γ-MnS (P63mc), at 0.5 GPa / PET-OMat-S (machine-learned potential) (remark: not the ground state) / atomic volume 22 Å^3/atom [lab value: MnS (F-43m) at ambient pressure: volume 21.95 Å³/atom (diffraction)]
D022 tantalum trialuminide (I4/mmm, No. 139) / HSE06 / atomic volume 16 Å^3/atom [lab value: volume 15.75 Å³/atom (293 K, diffraction)]
Ba4SeTe3 (Cmmm, No. 65), (001) in-plane biaxial strain of -0.8% / SevenNet-0 (machine-learned potential) / atomic volume 41 Å^3/atom
B19 MoPt, (010) in-plane biaxial strain of -1.6% / r2SCAN / atomic volume 15 Å^3/atom
Na3Tm2YO6 (C2/m, No. 12) / r2SCAN / atomic volume 13 Å^3/atom
KMgP7 (P3_1, No. 144) / r2SCAN / atomic volume 29 Å^3/atom
C6H8As2O4 (P2_1/c, No. 14) / r²SCAN+D3(BJ) / atomic volume 11 Å^3/atom
YCuBi2 (P4/nmm, No. 129) / r²SCAN+rVV10 / atomic volume 24 Å^3/atom